Computed values

Compound & Symmetry & System & measured & Theory & Remark & Result \\
\hline
BaMgGa3 & - & (100) film, about 14 Å thick, with Al for the outermost Ga & - & r2SCAN & - & calculated band gap 0.0 eV \\
La2AgSi & Amm2 & - & - & r2SCAN & - & shear modulus μ 24.7 GPa; tensile modulus 64.9 GPa; Poisson ratio 0.31; ρ 6.19 g/cc; B 57.4 GPa; A^U 0.33 \\
Mg$_{2}$Hf$_{6}$CN$_{7}$ & No. 225 & - & - & r2SCAN, from the optical spectrum & - & intraband plasma energy ħω_p 5.76 eV \\
ordered CaI$_{0.5}$Br$_{1.5}$ & No. 166 & - & - & r2SCAN+rVV10 & - & heat of formation -2.2 eV per atom \\
KLiPdCl$_{6}$ & No. 149 & (11$\bar{2}$0) in-plane biaxial strain of -0.8% & - & mBEEF & - & ΔE vs. the undeformed cell 0.530 meV/atom; average in-plane normal stress (+ tensile, − compressive) -0.261 GPa \\
Li$_{6}$Ba$_{3}$Fe$_{3}$Al$_{3}$As$_{8}$P & No. 59 & - & - & r2SCAN & - & shear modulus μ 36 GPa; tensile modulus 87 GPa \\
La6GeSe2S3 & C2/m & - & - & r2SCAN+rVV10 & metallic, and in good metals electrons carry most of the heat & B/G 1.84; speed of sound (longitudinal) 4.75 km s⁻¹; sound velocity v$_{T}$ (shear mode) 2.66 km s⁻¹; average speed of sound 2.96 km s⁻¹; characteristic Debye temperature Θ 294 K; glass limit of κ$_{lat}$ 0.62 W/(m K) \\
Au$_{5}$Ag (10$\bar{1}$0) surface & No. 189 & t$_{film}$ = 4.3 Å & - & PBEsol & doubtful & workfunction 5.4 eV \\
ZnMoF$_{6}$ & No. 12 & - & - & HSE06 & - & calculated E$_{g}$ (direct) 2.30 eV \\
LiBeP & P4/nmm & - & density = 1.98 g/cm³ (anti-PbFCl type) & r2SCAN & - & shear modulus μ 46.1 GPa; tensile modulus 112 GPa; Poisson ratio 0.21; ρ 1.99 g/cc; B 63.8 GPa; A^U 1.1 \\
Ga$_{4}$AlP$_{3}$Sb$_{2}$ (010) surface & No. 8 & t$_{film}$ = 8.1 Å & - & HSEsol+SOC & doubtful: it includes the strain energy of another functional's geometry & surface energy per unit area 0.7 J/m² \\
CaNi$_{4}$B & No. 191 & - & volume = 12.68 Å³/atom (diffraction) & r2SCAN & - & mean atomic volume 12 A^3/atom \\